DFT results

Crystal; Space group; Theory; Result; measured
groatite (NaCaMn2(HPO4)2(PO4)); -; r2SCAN+U; "50 K vibrational entropy 21 J/(mol K); 100 K vibrational entropy 86 J/(mol K); 200 K vibrational entropy 227 J/(mol K); 298 K vibrational entropy 346 J/(mol K); 600 K vibrational entropy 617 J/(mol K); 1000 K vibrational entropy 853 J/(mol K)"; -
AgBiIn4Se8 (silver bismuth indium selenide); R3m, rhombohedral; r2SCAN+rVV10; "formation energy relative to the convex hull 22 meV atom⁻¹; cohesive energy E_c 3.27 eV per atom; DOS at the Fermi level 0.03 per eV per atom; Sommerfeld constant without mass enhancement 0.8 mJ/(mol K²); ρ_calc 6.16 g/cc; formation energy E_f calculated with spin–orbit coupling (SOC) -0.542 eV per atom"; -
BaCr2RuO6 (barium chromium ruthenium oxide); C2/m, monoclinic; PET-OMat, harmonic, on a structure that the potential relaxed and DFT didn't; "upper-to-lower edge frequency ratio of the lowest phonon band gap (machine-learning potential, 1 if no gap) 1.11; ZPE (MLIP) 61.6 meV atom⁻¹; vibrational entropy at 298 K from a machine-learning potential 200 J/(mol K)"; -
HfTaFe4 intermetallic; P-3m1, trigonal; PBEsol+DMFT; Sommerfeld coefficient γ 52.842 mJ/(mol K²); -
Hf2Pt9Sn intermetallic; P4/mmm, tetragonal; r2SCAN; "formation energy relative to the convex hull 0.0 meV atom⁻¹; cohesive energy E_c 6.50 eV per atom; DOS at the Fermi level 0.19 per eV per atom; Sommerfeld constant without mass enhancement 5.3 mJ/(mol K²); ρ_calc 19.1 g/cc; formation energy E_f calculated with spin–orbit coupling (SOC) -0.876 eV per atom"; -
LaScAg2 intermetallic; P4/mmm, tetragonal; r2SCAN; "formation energy relative to the convex hull 19 meV atom⁻¹; cohesive energy E_c 3.67 eV per atom; DOS at the Fermi level 0.81 per eV per atom; Sommerfeld constant without mass enhancement 7.60 mJ/(mol K²); ρ_calc 7.12 g/cc"; -
BaLaON; Pca2_1, orthorhombic; r2SCAN; "constant-volume heat capacity (Cv, 50 K) 28.4 J/(mol K); constant-volume heat capacity (Cv, 100 K) 55.2 J/(mol K); constant-volume heat capacity (Cv, 200 K) 80.4 J/(mol K); constant-volume heat capacity (Cv, 298 K) 89.6 J/(mol K); constant-volume heat capacity (Cv, 600 K) 96.8 J/(mol K); constant-volume heat capacity (Cv, 1000 K) 98.8 J/(mol K)"; -
MoFe14Si (molybdenum iron silicide); Cmmm, orthorhombic; r2SCAN; "formation energy relative to the convex hull 59 meV atom⁻¹; cohesive energy E_c 4.74 eV per atom; DOS at the Fermi level 0.60 per eV per atom; Sommerfeld constant without mass enhancement 22.6 mJ/(mol K²); ρ_calc 7.93 g/cc"; -
NiSe2; R-3m; PBEsol+DMFT; Sommerfeld coefficient γ 6.144 mJ/(mol K²); NiSe2 (Pa-3): Sommerfeld coefficient 8.49 mJ/(mol K²) (by heat capacity)
CaLaPd2Pt6B2; P6/mmm, hexagonal; r2SCAN; "formation energy relative to the convex hull 0.0 meV atom⁻¹; cohesive energy E_c 5.90 eV per atom; DOS at the Fermi level 0.24 per eV per atom; Sommerfeld constant without mass enhancement 6.8 mJ/(mol K²); ρ_calc 13.41 g/cc; formation energy E_f calculated with spin–orbit coupling (SOC) -0.817 eV per atom"; -
ordered Ga0.8Al0.2Sb; R3m, rhombohedral; r2SCAN+rVV10; "50 K vibrational entropy 11.6 J/(mol K); 100 K vibrational entropy 29.0 J/(mol K); 200 K vibrational entropy 55.8 J/(mol K); 298 K vibrational entropy 74.0 J/(mol K); 600 K vibrational entropy 107.8 J/(mol K); 1000 K vibrational entropy 133.0 J/(mol K)"; -
YRu2Hg3 intermetallic; P6/mmm, hexagonal; PBEsol+DMFT; Sommerfeld coefficient γ 35.076 mJ/(mol K²); -
AgMn2Br6 (silver manganese bromide); P-31m, trigonal; r2SCAN+U+rVV10; "formation energy relative to the convex hull 35 meV atom⁻¹; DOS at the Fermi level 0.48 per eV per atom; Sommerfeld constant without mass enhancement 10.08 mJ/(mol K²); ρ_calc 4.93 g/cc"; -
SrCu4Zn9 intermetallic; I4/mcm, tetragonal; r2SCAN; "formation energy relative to the convex hull 0.0 meV atom⁻¹; cohesive energy E_c 2.38 eV per atom; DOS at the Fermi level 0.41 per eV per atom; Sommerfeld constant without mass enhancement 13.6 mJ/(mol K²); ρ_calc 7.32 g/cc"; -
Ba2CaPd2; Immm; r2SCAN; "formation energy relative to the convex hull 73 meV atom⁻¹; cohesive energy E_c 3.35 eV per atom; DOS at the Fermi level 0.57 per eV per atom; Sommerfeld constant without mass enhancement 6.65 mJ/(mol K²); ρ_calc 5.36 g/cc"; -
AgSnTeO6; C2/c, monoclinic; r2SCAN; "constant-volume heat capacity (Cv, 50 K) 29.7 J/(mol K); constant-volume heat capacity (Cv, 100 K) 70.2 J/(mol K); constant-volume heat capacity (Cv, 200 K) 131.4 J/(mol K); constant-volume heat capacity (Cv, 298 K) 168.3 J/(mol K); constant-volume heat capacity (Cv, 600 K) 207.0 J/(mol K); constant-volume heat capacity (Cv, 1000 K) 217.8 J/(mol K)"; -